DFT results

[HSE06] KFeP (P4/nmm): calculated band gap = 0.00 eV
[HSE06] brannerite-type ZnV2O6 (C2/m): calculated band gap = 3.82 eV [lab value: band gap 2.09 eV (powder, diffuse reflectance)]
[DSH] BaSrO2 (P-3m1): calculated band gap = 5.45 eV
[HSE06] Ra4ZrTi2SnO12 (P6_3mc): calculated band gap = 4.27 eV
[r2SCAN] Sr2MgNpO6 (P2_1/c): calculated band gap = 2.34 eV
[HSE06] Ta2NbMoP4 (Pmm2): calculated band gap = 0.00 eV
[r2SCAN] shandite-type Pd3Tl2S2: calculated band gap = 0.00 eV
[r²SCAN+SOC] SrCa3Ge6 (Pm): calculated band gap = 0.00 eV
[HSE06] CsCaTiCl6 (C2): calculated band gap = 2.79 eV
[r2SCAN] Sc5Rh6Sn (Cmmm): calculated band gap = 0.00 eV
[HSEsol] KIF2 (P63/mmc), +3% biaxial strain in the (10-10) plane, other dimensions held: calculated band gap = 2.93 eV
[GW (G₀W₀@PBEsol)] InAl5P2Sb4 (Cm): calculated band gap = 0.92 eV
[HSE06] BaAuSnTe3 (P21/m): calculated band gap = 0.00 eV
[MVS] Fe2Zr2CSi2 (C2/m), (100) surface plane, slab thickness = 4.0 Å: calculated band gap = 0.00 eV
[HSEsol] HoVO4 (I41/amd) (remark: 4f levels left out): calculated band gap = 4.57 eV [lab value: band gap 3.79 eV (optical absorption)]
[HSE06] K2O (Pnma): calculated band gap = 3.69 eV
[evGW0@PBEsol] thortveitite (Sc2Si2O7): calculated band gap = 7.95 eV
[r2SCAN] SrNp2F12 (I4/mcm): calculated band gap = 1.26 eV
[r2SCAN] V4NiAuC2 (P-6m2): calculated band gap = 0.00 eV
[HSE06] Bi3InTe6 (R3m): calculated band gap = 0.49 eV
[r2SCAN] TiV5C6 (C2/m): calculated band gap = 0.00 eV
[HSE06] Ca2Ir4InSi3 (P-4m2): calculated band gap = 0.00 eV
[HSE06] Cs3PaS8 (I-42m): calculated band gap = 2.75 eV
[HSE06] orthorhombic perovskite GdGaO3: calculated band gap = 5.72 eV
[HSE06] HgZnSe2 (P6_3mc): calculated band gap = 0.47 eV
[HSE06] RbBaPS4 (Pnma): calculated band gap = 3.26 eV
[HSE06] Tl5ScS4 (C2/m): calculated band gap = 0.79 eV
[HSE06] Ba2CaMnO6 (C2/c): calculated band gap = 0.07 eV
[r²SCAN+rVV10] C26H32N2O13 (C2): calculated band gap = 3.71 eV
[HSE06] KNaCu2Se2 (P-3m1): calculated band gap = 1.22 eV
[DD-RSH-CAM with spin-orbit coupling] Al6Ge5 (R-3c): calculated band gap = 0.57 eV
[r²SCAN+rVV10] V5Mo4Al (P4/mmm): calculated band gap = 0.00 eV